When fcc metallic lead (Pb) is calculated with PBEsol, the mean linear thermal expansivity at 300 K is 23.66 ×10⁻⁶ K⁻¹, the Grüneisen parameter at 300 K is 2.388, the isobaric heat capacity C_p at T = 300 K is 26.46 J/(mol K) and the absolute entropy at 298.15 K is 62.20 J/(mol K). When it is measured, the linear thermal expansion coefficient is 29.3 10⁻⁶/K (sheet and pipe), the Grüneisen parameter is 2.73 (fcc), the heat capacity is 26.9 J/(mol K) (face-centered cubic) and the standard entropy is 15.5 cal/(mol K) (298 K, heat capacity integration).

When NaCl-type scandium monosulfide (ScS) (at 7.5 GPa) is calculated with LDA, the mean linear thermal expansivity at 300 K is 8.403 ×10⁻⁶ K⁻¹, the Grüneisen parameter at 300 K is 1.633, the isobaric heat capacity C_p at T = 300 K is 44.44 J/(mol K) and the absolute entropy at 298.15 K is 47.06 J/(mol K).

When Al₄OsRu (Cmmm) is calculated with PET-OMAD-S (machine-learned potential), the mean linear thermal expansivity at 300 K is 8.440 ×10⁻⁶ K⁻¹, the Grüneisen parameter at 300 K is 1.694, the isobaric heat capacity C_p at T = 300 K is 131.70 J/(mol K) and the absolute entropy at 298.15 K is 139.50 J/(mol K).

We ran PBEsol on RuPd3 (Pm-3m) and found that its mean linear thermal expansivity at 300 K is 9.594 ×10⁻⁶ K⁻¹, its Grüneisen parameter at 300 K is 2.365, its isobaric heat capacity C_p at T = 300 K is 101.04 J/(mol K) and its absolute entropy at 298.15 K is 137.28 J/(mol K).

When rock-salt cesium bromide (CsBr) (Fm-3m) is calculated with PBEsol, the mean linear thermal expansivity at 300 K is 37.73 ×10⁻⁶ K⁻¹, the Grüneisen parameter at 300 K is 1.616, the isobaric heat capacity C_p at T = 300 K is 52.24 J/(mol K) and the absolute entropy at 298.15 K is 116.90 J/(mol K). When CsBr (Pm-3m) is measured, the linear thermal expansion coefficient is 47 10⁻⁶/K (300 K), the Grüneisen parameter is 1.98, the heat capacity is 52.93 J/(mol K) (298 K) and the standard entropy is 113.1 J/(mol K) (298 K).

When HfTiC2 (P4/mmm) is calculated with PBEsol, the mean linear thermal expansivity at 300 K is 5.949 ×10⁻⁶ K⁻¹, the Grüneisen parameter at 300 K is 1.672, the isobaric heat capacity C_p at T = 300 K is 73.72 J/(mol K) and the absolute entropy at 298.15 K is 65.20 J/(mol K).

We ran PBEsol on antifluorite disodium sulfide (Na2S) (Fm-3m) and found that its mean linear thermal expansivity at 300 K is 25.32 ×10⁻⁶ K⁻¹, its Grüneisen parameter at 300 K is 1.323, its isobaric heat capacity C_p at T = 300 K is 72.63 J/(mol K) and its absolute entropy at 298.15 K is 95.61 J/(mol K). As measured, it has a heat capacity of 79.45 J/(mol K) (298 K) and a standard entropy of 23.4 cal/(mol K) (298 K).

We ran PET-OMAD-S (machine-learned potential) on Ag (elemental silver) (Fm-3m) and found that its mean linear thermal expansivity at 300 K is 16.81 ×10⁻⁶ K⁻¹, its Grüneisen parameter at 300 K is 2.338, its isobaric heat capacity C_p at T = 300 K is 25.10 J/(mol K) and its absolute entropy at 298.15 K is 40.65 J/(mol K). As measured, it has a linear thermal expansion coefficient of 19.7 10⁻⁶/K (fcc, 293 to 313 K), a Grüneisen parameter of 2.46 (298 K), a heat capacity of 25.351 J/(mol K) (fcc, 298 K) and a standard entropy of 10.2 cal/(mol K) (298 K, heat capacity integration).

When zircon-type lutetium orthophosphate (LuPO4) (I4₁/amd) is calculated with PET-OMAD-S (machine-learned potential), the mean linear thermal expansivity at 300 K is -1.224 ×10⁻⁶ K⁻¹, the basal-plane linear expansion coefficient α_⊥ at 300 K is -0.440 ×10⁻⁶ K⁻¹, the linear expansion coefficient α_∥c at 300 K is -2.792 ×10⁻⁶ K⁻¹, the Grüneisen parameter at 300 K is -0.162, the isobaric heat capacity C_p at T = 300 K is 103.98 J/(mol K) and the absolute entropy at 298.15 K is 110.94 J/(mol K). Experimentally, it has a linear thermal expansion coefficient of 6.2 10⁻⁶/K (zircon, 293 to 1273 K, dilatometer), a linear thermal expansion coefficient of 6 10⁻⁶/K (in the basal plane, 298 to 1273 K, high-temperature powder XRD), a linear thermal expansion coefficient of 7.2 10⁻⁶/K (along c, 298 to 1273 K, high-temperature powder XRD), a heat capacity of 99.72 J/(mol K) (298.15 K, fit to adiabatic and drop calorimetry) and a standard entropy of 99.72 J/(mol K) (298.15 K, adiabatic calorimetry).

When B1 cesium chloride (CsCl) is calculated with PBEsol, the mean linear thermal expansivity at 300 K is 36.37 ×10⁻⁶ K⁻¹, the Grüneisen parameter at 300 K is 1.627, the isobaric heat capacity C_p at T = 300 K is 51.82 J/(mol K) and the absolute entropy at 298.15 K is 104.66 J/(mol K). In the lab, CsCl (CsCl structure, Pm-3m) shows a Grüneisen parameter of 1.98 (low-temperature limit (T to 0 K)) and a heat capacity of 52.46 J/(mol K) (299 K). In the lab, CsCl (Pm-3m) shows a standard entropy of 101 J/(mol K) (298.15 K, evaluated compilation). In the lab, CsCl (cubic, Pm-3m) shows a linear thermal expansion coefficient of 45 10⁻⁶/K.

When B2 PdCa is calculated with PET-OMAD-S (machine-learned potential), the mean linear thermal expansivity at 300 K is 18.72 ×10⁻⁶ K⁻¹, the Grüneisen parameter at 300 K is 1.747, the isobaric heat capacity C_p at T = 300 K is 49.58 J/(mol K) and the absolute entropy at 298.15 K is 84.68 J/(mol K).

We ran LDA on zinc-blende cadmium telluride (CdTe) (F-43m) and found that its mean linear thermal expansivity at 300 K is 4.398 ×10⁻⁶ K⁻¹, its Grüneisen parameter at 300 K is 0.503, its isobaric heat capacity C_p at T = 300 K is 48.68 J/(mol K) and its absolute entropy at 298.15 K is 92.96 J/(mol K). When CdTe (F-43m) is measured, the linear thermal expansion coefficient is 4.9 10⁻⁶/K (zincblende, average), the Grüneisen parameter is -0.85 (limit T to 0 K, from thermal data), the heat capacity is 50 J/(mol K) (298 K, calorimetry) and the standard entropy is 100 J/(mol K) (single crystal, 298 K).